compound, space group, system, measured, functional, remark, result
BiNa, #123, "Cd replacing Bi, on 1 of 16 sublattice sites", -, DFT-PBEsol, doubtful, substitution energy 0.47 eV
CoO, #194, -, "CoO (NaCl structure, Fm-3m): density = 6.438 g/cm³", r2SCAN+U+rVV10, -, calculated density 6.47 g/cm³; ΔE vs. competing phases 103 meV atom⁻¹
ScTiMo2C4, R-3m, -, -, DFT (r2SCAN), -, average volume per atom 10.6 Å3/atom
GdCs5S4, #36, -, -, DFT-PBE, -, average volume per atom 45.7 Å3/atom
3R-CaSi2, #166, -, CaSi2 (P-3m1): volume = 22.25 Å³/atom (diffraction), DFT (r2SCAN), -, average volume per atom 22.4 Å3/atom
Ir3Mg2Ge, #194, -, -, DFT (r2SCAN), -, calculated density 12.13 g/cm³; cohesive energy of the solid 5.18 eV atom⁻¹; DOS at the Fermi level 0.672 per eV per atom
BiSbSeTe2, #11, "2D sheet, 1 monolayer", -, MACE-MPA-0+D3(BJ) (machine-learned potential), -, energy of cleavage 0.43 J m-2
HgCd2Te3, #6, -, -, PBEsol+D3, -, calculated bandgap energy 0.32 eV
Cd2STe, #160, -, -, DFT-PBEsol, -, calculated bandgap energy 0.00 eV
AlDyLa2, #123, -, -, DFT (r2SCAN), 4f levels left out, calculated bandgap energy 0.00 eV
ScSiS3, #148, spin-restricted, -, DFT-PBE, -, formation energy per atom -1.23 eV atom⁻¹
rutile SnO2, #136, -, band gap = 3.6 eV (bulk), hybrid DFT (HSE06), -, calculated lowest direct band-gap energy E_dir 2.627 eV